Simulation summary

monoclinic CsCl2 (C2/m) by PBE0 (remark: without LO-TO splitting) → highest phonon wavenumber at q = 0 (without LO–TO splitting) 441 1/cm
hexagonal Pt2Ge3 (P6_3/mmc) by GGA-PBEsol (remark: without LO-TO splitting) → highest phonon wavenumber at q = 0 (without LO–TO splitting) 214 1/cm
Ga2TeS (P4/mmm) by PET-OMat-S (machine-learned potential) (remark: without LO-TO splitting) → highest phonon wavenumber at q = 0 (without LO–TO splitting) 195 1/cm
CsPrZnTe3 (Cmcm) by r2SCAN+rVV10 (remark: without LO-TO splitting) → highest phonon wavenumber at q = 0 (without LO–TO splitting) 184 1/cm
cubic GaNiTa (F-43m), -2% biaxial strain in the (001) plane by optB88-vdW (remark: without LO-TO splitting) → highest phonon wavenumber at q = 0 (without LO–TO splitting) 277 1/cm
tetragonal Ag4Au (I4/m) by r²SCAN (remark: without LO-TO splitting) → highest phonon wavenumber at q = 0 (without LO–TO splitting) 147 1/cm
orthorhombic HgCd3Te4 (Pmm2) by PET-MAD-S 1.6 (machine-learned potential) (remark: without LO-TO splitting) → highest phonon wavenumber at q = 0 (without LO–TO splitting) 146 1/cm
orthorhombic SnGeSi4 (Imm2), at 2 GPa by r²SCAN (remark: without LO-TO splitting) → highest phonon wavenumber at q = 0 (without LO–TO splitting) 478 1/cm
VW2 (I4/mmm) by HISS (remark: without LO-TO splitting) → highest phonon wavenumber at q = 0 (without LO–TO splitting) 338 1/cm
orthorhombic Al3Ga2As3Sb2 (Imm2), +3% biaxial strain in the (001) plane by GGA-PBEsol (remark: without LO-TO splitting) → highest phonon wavenumber at q = 0 (without LO–TO splitting) 343 1/cm
skutterudite CoAs3 (Im-3) by PET-OMAD, harmonic, on a structure that the potential relaxed and DFT didn't (remark: without LO-TO splitting) → highest phonon wavenumber at q = 0 (without LO–TO splitting) 321 1/cm
monoclinic GaBiO3 (Cm) by GGA-PBEsol (remark: without LO-TO splitting) → highest phonon wavenumber at q = 0 (without LO–TO splitting) 631 1/cm
monoclinic Al5Ru3 (P2/m) by GGA-PBEsol (remark: without LO-TO splitting) → highest phonon wavenumber at q = 0 (without LO–TO splitting) 403 1/cm
CrIr2Zn (P4/mmm) by GGA-PBEsol (remark: without LO-TO splitting) → highest phonon wavenumber at q = 0 (without LO–TO splitting) 298 1/cm
orthorhombic HgMg3S4 (Cmmm) by SevenNet-l3i5 (machine-learned potential) (remark: without LO-TO splitting) → highest phonon wavenumber at q = 0 (without LO–TO splitting) 273 1/cm
AgP3O8 (C2/m) by MACE-MPA-0 (machine-learned potential) (remark: without LO-TO splitting) → highest phonon wavenumber at q = 0 (without LO–TO splitting) 1187 1/cm
trigonal Be5MgS2Te4 (P3m1), +1.5% uniaxial strain along [0001] by CHGNet 0.3.0+D3(BJ) (machine-learned potential) (remark: without LO-TO splitting) → highest phonon wavenumber at q = 0 (without LO–TO splitting) 692 1/cm
CoRh2O4 (Fd-3m) by r2SCAN+U (remark: without LO-TO splitting) → highest phonon wavenumber at q = 0 (without LO–TO splitting) 614 1/cm
tetragonal HgLiFrS2 (I-4m2), +1.5% shear strain between [110] and [001] by r²SCAN (remark: without LO-TO splitting) → highest phonon wavenumber at q = 0 (without LO–TO splitting) 296 1/cm
orthorhombic K3F2Br (Immm), +1.5% uniaxial strain along [100] by GGA-PBEsol (remark: without LO-TO splitting) → highest phonon wavenumber at q = 0 (without LO–TO splitting) 223 1/cm
orthorhombic VIn2O5 (Cmcm) by r2SCAN+U (remark: has imaginary modes; without LO-TO splitting) → highest phonon wavenumber at q = 0 (without LO–TO splitting) 785 1/cm
tetragonal AlSc2N3 (I4/mmm), at 3 GPa by GGA-PBEsol (remark: without LO-TO splitting) → highest phonon wavenumber at q = 0 (without LO–TO splitting) 719 1/cm
trigonal WNbSiC3 (P3m1), +1.6% biaxial strain in the (10-10) plane, other dimensions held by GGA-PBEsol (remark: without LO-TO splitting) → highest phonon wavenumber at q = 0 (without LO–TO splitting) 696 1/cm
c-BAs, +2% biaxial strain in the (110) plane by r²SCAN (remark: without LO-TO splitting) → highest phonon wavenumber at q = 0 (without LO–TO splitting) 688 1/cm; vs observed: unstrained BAs (zinc blende, F-43m): highest zone-centre phonon 697.7 cm⁻¹ (single crystal, Raman spectroscopy)
cubic Zn4OTe3 (P-43m), +3% biaxial strain in the (001) plane, other dimensions held by r²SCAN (remark: without LO-TO splitting) → highest phonon wavenumber at q = 0 (without LO–TO splitting) 299 1/cm
trigonal ZnBa2H6 (P-3m1), +2.4% biaxial strain in the (0001) plane by PBEsol+D3(BJ) (remark: without LO-TO splitting) → highest phonon wavenumber at q = 0 (without LO–TO splitting) 1217 1/cm
trigonal ZnCd2S2Te (P3m1) by GGA-PBEsol (remark: without LO-TO splitting) → highest phonon wavenumber at q = 0 (without LO–TO splitting) 294 1/cm
Sc5FeAg4 (P4/mmm) by PET-OMat-S (machine-learned potential) (remark: without LO-TO splitting) → highest phonon wavenumber at q = 0 (without LO–TO splitting) 292 1/cm
monoclinic HgZn2CdSeTe3 (Cm), +1% biaxial strain in the (001) plane by HSE (remark: without LO-TO splitting) → highest phonon wavenumber at q = 0 (without LO–TO splitting) 177 1/cm
hexagonal Ni3La2Ge (P-6m2), +0.5% biaxial strain in the (0001) plane by HSE (remark: without LO-TO splitting) → highest phonon wavenumber at q = 0 (without LO–TO splitting) 224 1/cm
trigonal ReTaS3Te (P3m1) by r2SCAN+D3(BJ) (remark: doubtful; without LO-TO splitting) → highest phonon wavenumber at q = 0 (without LO–TO splitting) 388 1/cm
monoclinic Zn2SnCdTe4 (C2/m), +3% biaxial strain in the (010) plane, other dimensions held by PET-OMat-S (machine-learned potential) (remark: without LO-TO splitting) → highest phonon wavenumber at q = 0 (without LO–TO splitting) 129 1/cm